Computed values

r²SCAN predicts that IrWO6 (space group P21/c) has a vibrational entropy (50 K) of 9.6 J/(mol K), a vibrational entropy (100 K) of 34.4 J/(mol K), a vibrational entropy (200 K) of 92.8 J/(mol K), a vibrational entropy (298 K) of 145.6 J/(mol K), a vibrational entropy (600 K) of 261.6 J/(mol K) and a vibrational entropy (1000 K) of 357.6 J/(mol K).

r²SCAN predicts that ε-Cu3Sn (space group Cmcm) has a vibrational entropy (50 K) of 18.4 J/(mol K), a vibrational entropy (100 K) of 57.6 J/(mol K), a vibrational entropy (200 K) of 116.0 J/(mol K), a vibrational entropy (298 K) of 153.6 J/(mol K), a vibrational entropy (600 K) of 222.0 J/(mol K) and a vibrational entropy (1000 K) of 272.4 J/(mol K).

r²SCAN+U gives beta-MnO2 a vibrational entropy (50 K) of 0.6 J/(mol K), a vibrational entropy (100 K) of 5.1 J/(mol K), a vibrational entropy (200 K) of 21.6 J/(mol K), a vibrational entropy (298 K) of 39.3 J/(mol K), a vibrational entropy (600 K) of 81.6 J/(mol K) and a vibrational entropy (1000 K) of 117.3 J/(mol K). As measured, it has a standard entropy of 53.05 J/(mol K) (pyrolusite, 298 K).

r²SCAN gives Ti3Pt4Bi2Sb2 (space group I-42m) a vibrational entropy (50 K) of 50 J/(mol K), a vibrational entropy (100 K) of 145 J/(mol K), a vibrational entropy (200 K) of 297 J/(mol K), a vibrational entropy (298 K) of 398 J/(mol K), a vibrational entropy (600 K) of 585 J/(mol K) and a vibrational entropy (1000 K) of 724 J/(mol K).

r²SCAN+rVV10 gives RbFeSe2 (space group C2/c) a vibrational entropy (50 K) of 31.2 J/(mol K), a vibrational entropy (100 K) of 72.4 J/(mol K), a vibrational entropy (200 K) of 129.6 J/(mol K), a vibrational entropy (298 K) of 166.8 J/(mol K), a vibrational entropy (600 K) of 234.4 J/(mol K) and a vibrational entropy (1000 K) of 285.2 J/(mol K).

r²SCAN gives BaMn2AsP (space group I4mm) a vibrational entropy (50 K) of 21.5 J/(mol K), a vibrational entropy (100 K) of 62.5 J/(mol K), a vibrational entropy (200 K) of 129.0 J/(mol K), a vibrational entropy (298 K) of 174.5 J/(mol K), a vibrational entropy (600 K) of 259.0 J/(mol K) and a vibrational entropy (1000 K) of 322.0 J/(mol K).

r²SCAN gives K2NiF4-type K2MgF4 a vibrational entropy (50 K) of 11.9 J/(mol K), a vibrational entropy (100 K) of 51.1 J/(mol K), a vibrational entropy (200 K) of 127.4 J/(mol K), a vibrational entropy (298 K) of 185.5 J/(mol K), a vibrational entropy (600 K) of 299.6 J/(mol K) and a vibrational entropy (1000 K) of 386.4 J/(mol K).

r²SCAN gives Na4NpO5 (space group I4/m) a vibrational entropy (50 K) of 14 J/(mol K), a vibrational entropy (100 K) of 54 J/(mol K), a vibrational entropy (200 K) of 147 J/(mol K), a vibrational entropy (298 K) of 223 J/(mol K), a vibrational entropy (600 K) of 380 J/(mol K) and a vibrational entropy (1000 K) of 504 J/(mol K). Experimentally, it has a standard entropy of 247.5 J/(mol K) (polycrystal, 298.15 K, integration of low-temperature relaxation calorimetry).

r²SCAN+U predicts that NiMn2O4 (space group Imma) has a vibrational entropy (50 K) of 4.2 J/(mol K), a vibrational entropy (100 K) of 22.4 J/(mol K), a vibrational entropy (200 K) of 72.1 J/(mol K), a vibrational entropy (298 K) of 119.0 J/(mol K), a vibrational entropy (600 K) of 224.0 J/(mol K) and a vibrational entropy (1000 K) of 308.7 J/(mol K).

r²SCAN predicts that ordered MgGeAs1.5P0.5 (space group C2) has a vibrational entropy (50 K) of 12.8 J/(mol K), a vibrational entropy (100 K) of 38.8 J/(mol K), a vibrational entropy (200 K) of 86.0 J/(mol K), a vibrational entropy (298 K) of 120.8 J/(mol K), a vibrational entropy (600 K) of 186.8 J/(mol K) and a vibrational entropy (1000 K) of 237.2 J/(mol K).

r²SCAN gives monoclinic Ni4B3 a vibrational entropy (50 K) of 4.9 J/(mol K), a vibrational entropy (100 K) of 28.0 J/(mol K), a vibrational entropy (200 K) of 84.0 J/(mol K), a vibrational entropy (298 K) of 132.3 J/(mol K), a vibrational entropy (600 K) of 238.0 J/(mol K) and a vibrational entropy (1000 K) of 323.4 J/(mol K). As measured, Ni4B3 (orthorhombic, Pnma) has a standard entropy of 110.1 J/(mol K) (298 K).

r²SCAN+rVV10 gives ordered Mg0.5Cd0.5Te0.75Se0.25 (space group C2) a vibrational entropy (50 K) of 16.2 J/(mol K), a vibrational entropy (100 K) of 36.0 J/(mol K), a vibrational entropy (200 K) of 64.4 J/(mol K), a vibrational entropy (298 K) of 82.8 J/(mol K), a vibrational entropy (600 K) of 116.8 J/(mol K) and a vibrational entropy (1000 K) of 142.2 J/(mol K).

r²SCAN+rVV10 gives CdZnSe2 (space group Pmn21) a vibrational entropy (50 K) of 26.8 J/(mol K), a vibrational entropy (100 K) of 64.8 J/(mol K), a vibrational entropy (200 K) of 121.6 J/(mol K), a vibrational entropy (298 K) of 158.8 J/(mol K), a vibrational entropy (600 K) of 226.8 J/(mol K) and a vibrational entropy (1000 K) of 277.6 J/(mol K).

r²SCAN predicts that SrAlB3O7 (space group Cmme) has a vibrational entropy (50 K) of 4 J/(mol K), a vibrational entropy (100 K) of 20 J/(mol K), a vibrational entropy (200 K) of 71 J/(mol K), a vibrational entropy (298 K) of 126 J/(mol K), a vibrational entropy (600 K) of 274 J/(mol K) and a vibrational entropy (1000 K) of 408 J/(mol K).

r²SCAN predicts that Y2As4O9 (space group P-1) has a vibrational entropy (50 K) of 32 J/(mol K), a vibrational entropy (100 K) of 96 J/(mol K), a vibrational entropy (200 K) of 226 J/(mol K), a vibrational entropy (298 K) of 332 J/(mol K), a vibrational entropy (600 K) of 556 J/(mol K) and a vibrational entropy (1000 K) of 740 J/(mol K).

r²SCAN predicts that NaP2 (space group C2/m) has a vibrational entropy (50 K) of 8.1 J/(mol K), a vibrational entropy (100 K) of 27.6 J/(mol K), a vibrational entropy (200 K) of 61.8 J/(mol K), a vibrational entropy (298 K) of 86.7 J/(mol K), a vibrational entropy (600 K) of 135.3 J/(mol K) and a vibrational entropy (1000 K) of 172.8 J/(mol K).